First-principles data

## Pd$_{5}$SnSi [P4/mmm]
PBEsol + SOC results
electrical resistivity at 300 K: 13.0 μΩ·cm

## BaTiS$_{3}$ [P4mm]
SevenNet-l3i5 (machine-learned potential) results
V/N: 22.7 Å³/atom
observed: BaTiS3 (P63/mmc): volume 22.92 Å³/atom (diffraction)

## InGeS3 [P-31m], at 600 K
r2SCAN+rVV10 results
3rd-order/2nd-order force ratio in percent for thermal displacements with classical statistics: 24
percent of heat-carrying phonon scattering due to four-phonon processes: 13
coherences' conductivity κ$_{C}$ as a percentage of total lattice thermal conductivity: 8

## Pu$_{2}$Ru$_{2}$CP$_{2}$ [C2/m]
DFT (r2SCAN) results
V/N: 16.9 Å³/atom

## CsNaRe$_{2}$O$_{8}$ [P$\bar{3}$m1]
DFT (r2SCAN) results
E$_{hull}$: 14 meV/atom
energy of cohesion: 5.30 eV per atom
theoretical density: 4.28 g cm⁻³
formation energy per atom including spin-orbit coupling: -1.994 eV per atom

## Hf$_{2}$TiRh [P4/mmm], using the Hf$_{2}$MnRh cell parameters
r2SCAN+rVV10 results
electronic density of states near the Fermi level (within about 0.2 eV): 1.083 states/eV per atom
⟨v$_{F}$⟩: 3.189 10⁵ m/s

## C$_{19}$H$_{18}$FNO [P2$_{1}$]
r2SCAN+rVV10 results
V/N: 9.1 Å³/atom

## Rb2AsPS4 [P1]
DFT (PBEsol) results
static k value: 7.9

## Ge-Te-As-Sn glass (35 at.% Te, 15 at.% As and 15 at.% Sn, balance Ge)
r2SCAN+rVV10 results
remark: a learned potential made the glass
mass per unit volume: 5.63 g cm⁻³

## NaLiNb$_{2}$O$_{4}$ [P$\bar{3}$m1], temp. 300 K
DFT (r2SCAN) results
κ$_{L}$ along a in a single 100 nm grain: 20 W/(m K)
intragranular κ$_{lat}$ along the b axis (grain size 100 nm): 20 W/(m K)
grain-interior phonon thermal conductivity parallel to c at 100 nm grain size: 3.0 W/(m K)

## Rb$_{3}$NbSeTe$_{3}$ [R3m], ε$_{biax}$ = +2.4% in the (0001) plane
PET-MAD-S 1.6 (machine-learned potential) results
ΔE vs. the undeformed cell: 2.820 meV/atom
avg. in-plane stress (+ = tension): 0.428 GPa

## CrP$_{2}$S$_{6}$ [R3]
r2SCAN+rVV10 results
partial DOS of Cr 3d states at E$_{F}$ per eV and Cr atom: 0.92
partial DOS of P 3p states at E$_{F}$ per eV and P atom: 0.088
partial DOS of S 3p states at E$_{F}$ per eV and S atom: 0.76